formula	space group	system	functional	remark	result	lab value
LaP(100)/cubic HfO2(111) heterointerface	-	-	r2SCAN+rVV10 with HSE06 band edges	-	valence band lineup (LaP measured from HfO2) 3.44 eV; conduction band lineup (LaP measured from HfO2) -1.91 eV	-
C3ClN	P21/m	at 4.5 GPa	rev-vdW-DF2	-	computed band gap Eg 2.8 eV	-
Sr2CdRhO6	P2_1/c	-	r2SCAN shifted to the HSE06 gap	-	refractive index along the b axis at 589 nm 2.63; index of refraction at 589 nm along a principal axis tilted 50° from a 2.77; refractive index at 589 nm at 15° to the c axis 3.03	-
NiCuAuSe	Cmcm	-	r2SCAN+rVV10	-	magnetization M 0.2 μB per atom	-
WTeSe	P-3m1	-	r2SCAN+rVV10	-	W 5d orbital occupancy per atom 5.1; mean energy of the filled tungsten 5d states measured from the valence band edge -2.96 eV; Te 5s orbital occupancy per atom 1.8; mean energy of the filled tellurium 5s states measured from the valence band edge -11.43 eV; Te 5p orbital occupancy per atom 4.1; mean energy of the filled tellurium 5p states measured from the valence band edge -3.37 eV	-
Ta2O5(CO2)	P-1	-	r2SCAN+rVV10	-	formation energy -2.6 eV/atom	-
BaMg2Cu2	I4/mmm	+1.5% uniaxial strain along [001]	HSE06 hybrid DFT	-	DOS near EF (about ±0.2 eV) 0.461 states/eV per atom; σ (uniaxial, tension positive) 0.438 GPa	-
NbSeSBr2	P-1	-	HSE06 hybrid DFT	-	computed band gap Eg 2.3 eV	-
K5CrO4F2	Amm2	-	r2SCAN+U	-	convex hull distance ΔE_hull 39 meV per atom; ρ 2.59 g/cm³	-
TaO2(100)/Dy2O3(110) interface	-	-	r2SCAN+rVV10	-	shortest nearest-neighbor distance across the interface 1.86 angstrom; interface dipole 2.49 eV	-
Sr6CuRu2O12	C2/m	-	r2SCAN meta-GGA	-	convex hull distance ΔE_hull 0.0 meV per atom; crystal binding energy relative to isolated atoms 5.25 eV/atom; ρ 5.64 g/cm³	-
Nb6SiSb	Pm-3	-	r2SCAN meta-GGA	-	formation energy -0.4 eV/atom	-
CsIBr6	R-3	-	HSE06 hybrid DFT	-	formation energy -0.5 eV/atom	-
2H-tungsten diselenide	-	-	r2SCAN+D3(BJ)	without LO-TO splitting	top zone-centre optical mode 311 cm-1	highest zone-centre phonon = 310 cm⁻¹ (resonant Raman scattering)
Mn2Ge	Pnma	-	r2SCAN meta-GGA	-	shortest Mn–Ge distance 2.48 angstrom	-
Gd2S3-type yttria	Pnma	Ca substitutional on Y (Ca_Y), Wyckoff site 4c, atomic coordinates 0.18, 0.25, 0.2	HSE06 hybrid DFT	-	E(+1/-1) - E_VBM 0.77 eV; E_CBM - E(+1/-1) 3.51 eV	-